Simulation summary

Ge on Ga's site in beta-Ga2O3 (C2/m) was studied in HSE (remark: shallow levels aren't counted), where its only stable defect charge equals 1 e.
PtSb2 (Pnnm) was studied in r²SCAN, where its C$_{44}$ equals 43.0 GPa, its C$_{55}$ equals 70.4 GPa and its C$_{66}$ equals 80.3 GPa.
Within r²SCAN, HfRhGa (P$\bar{6}$2m) is found to have a Ga quadrupolar coupling constant C$_{Q}$ (absolute value) of 23.1 MHz and a highest Ga NQR frequency of 11.6 MHz.
Within r²SCAN+U+rVV10, FrVOCl$_{4}$ (C2) is found to have a C$_{11}$ of 23.9 GPa, a C$_{12}$ of 8.0 GPa, a C$_{13}$ of 6.7 GPa, a C$_{22}$ of 15.3 GPa, a C$_{23}$ of 15.0 GPa and a C$_{33}$ of 23.8 GPa.
Within GGA-PBEsol, LiIrS$_{2}$ (P$\bar{3}$m1) is found to have a frequency of the lowest Γ-point optical mode (negative values denote imaginary frequencies) of 168.8 cm^-1, a mean electronic dielectric constant ε$_{∞}$ of 12.25 and a mean long-wavelength refractive index of 3.500.
K$_{3}$NbO(AsO$_{4}$)$_{2}$ (Pnma) was studied in r²SCAN shifted to the HSE06 gap, where its refractive index in the long-wavelength limit equals 1.72, its clamped-ion dielectric permittivity ε(∞) equals 2.94, its optical constant n at 589 nm equals 1.74, its static electronic birefringence equals 0.034, its Δn(589 nm) equals 0.033 and its V-number equals 39.
Within r²SCAN + spin-orbit coupling, p-type conduction in Sb$_{3}$O$_{4}$F (P2$_{1}$/c) is found to have a thermopower S with 1e+18 carriers/cm³ at 600 K of 657 μV/K, a thermopower S with 1e+19 carriers/cm³ at 600 K of 459 μV/K, a thermopower S with 1e+20 carriers/cm³ at 600 K of 265 μV/K and a thermopower S with 1e+21 carriers/cm³ at 600 K of 108 μV/K.
Ni3C (R-3c) was studied in r²SCAN, where its lattice vibrational free energy at 50 K equals 56 meV/atom, its lattice vibrational free energy at 100 K equals 54 meV/atom, its lattice vibrational free energy at 200 K equals 42 meV/atom, its lattice vibrational free energy at 298 K equals 22 meV/atom, its lattice vibrational free energy at 600 K equals -79 meV/atom and its lattice vibrational free energy at 1000 K equals -269 meV/atom.
The (010) surface of Co4Al5Si (C2/m) (5.9 Å film) was studied in r²SCAN, where its surface energy equals 2.0 J m-2.
Ag$_{2}$GeS$_{3}$ (Imm2) was studied in SevenNet-l3i5 (machine-learned potential), where its mean atomic volume equals 23 Å³/atom. Experimentally, Ag2GeS3 (Cmc21) has a volume of 22.06 Å³/atom (diffraction).
Within v2-sregTM, SrGdAu$_{2}$Ga$_{2}$ (P$\bar{3}$m1) is found to have a theoretical band gap E$_{g}$ of 0.0 eV.
Sc$_{3}$Hf$_{2}$NbN$_{6}$ (C2/m) was studied in r²SCAN, where its reflectance at 450 nm equals 22 %, its reflectance at 550 nm equals 65 %, its reflectance at 633 nm equals 75 % and its reflectance at 650 nm equals 76 %.